Simulation summary

We ran r²SCAN on SrPt2Zn2 (I4/mmm) and found that its quadrupole coupling size (Zn) is 9.33 MHz and its highest NQR line (Zn) is 2.80 MHz.
When a monoclinic SnBeAsP(20-1) slab (Cc) (outermost layer As, subsurface Be, from the bulk band edges) is calculated with r²SCAN, the surface electron affinity is 4.03 eV.
We ran r²SCAN on CaAgZnIn (F-43m) and found that its electrons per atom (filled shells, In 5p) is 3.4 and its band centre from the Fermi level (filled shells, In 5p) is -2.32 eV.
When orthorhombic Al2CoFe (Pmma) is calculated with r²SCAN, the states at the Fermi level per eV per atom of its element (Fe 3d) is 1.13, the states at the Fermi level per eV per atom of its element (Co 3d) is 0.36 and the states at the Fermi level per eV per atom of its element (Al 3p) is 0.11.
When rhombohedral SrPH (R3m) is calculated with r2SCAN shifted to the HSE06 gap, the refractive index at 589 nm (across c) is 2.69 and the refractive index at 589 nm (along c) is 2.54.
When rhombohedral tellurium trioxide (R-3c) ((11-20) in-plane biaxial strain of -4.5%) is calculated with r²SCAN, the volume is 10.7 Å³/atom. In the lab, unstrained TeO3 (R-3c) shows a volume of 11.35 Å³/atom (diffraction).
When orthorhombic Al3YN4 (Pmm2) is calculated with GGA-PBEsol, the formation energy is -1.34 eV/atom.
When tetragonal LaSr2TlO4 (P4/mmm) is calculated with r²SCAN, the magnetic moment is 0.00 μB/atom.